Computed values

| Formula | Symmetry | Case | Method | Remark | Result | lab value |
|---|---|---|---|---|---|---|
| Ba3In2O6 | I4/mmm | (001)-plane biaxial strain: -0.8% | PBEsol+D3 | - | calculated band gap 1.0 eV | unstrained Ba3In2O6 (tetragonal, I4/mmm): band gap = 2.8 eV (powder) |
| titanium tritelluride (TiTe3) | Cmcm | - | r²SCAN+rVV10 | - | exfoliation energy 23.2 meV/Å²; exfoliation energy 64 meV/atom; exfoliation energy from a better stacking 25.1 meV/Å²; layer states at Fermi level 0.37 per eV per atom; layer work function 4.90 eV | - |
| ScZnAlO4 | R3m | - | DFT (PBEsol) | without LO-TO splitting | top optical phonon 693 cm-1 | - |
| ferroelectric orthorhombic hafnium dioxide | - | - | HSE06+BSE | - | binding energy of the lowest direct exciton 0.577 eV; energy of the lowest bright exciton 5.726 eV; refractive index at 589 nm with excitons 2.252 | HfO2 (phase not stated): refractive index = 1.95 (infrared) |
| InAl2NSb2 | Imm2 | - | HISS+SOC | - | calculated band gap 0.0 eV | - |
| InGaAlP2As | Cm | - | SevenNet-l3i5+D3(BJ) (machine-learned potential) | - | energy of formation -0.4 eV/atom | - |
| In3YSb2S6 | Cm | - | MACE-MPA-0 (machine-learned potential) | - | lowest optical phonon at the zone centre (negative if imaginary) 26.13 cm⁻¹ | - |
| Pb4SnSe2Te3 | Imm2 | (010)-plane biaxial strain: +1.5% | DFT (r2SCAN) | - | mean electron mass 0.16 m_e | - |